Values from experiment

LiInSe2 (Pna21, powder, along c, 303 to 703 K) | measured | linear thermal expansion coefficient 5.64 10⁻⁶/K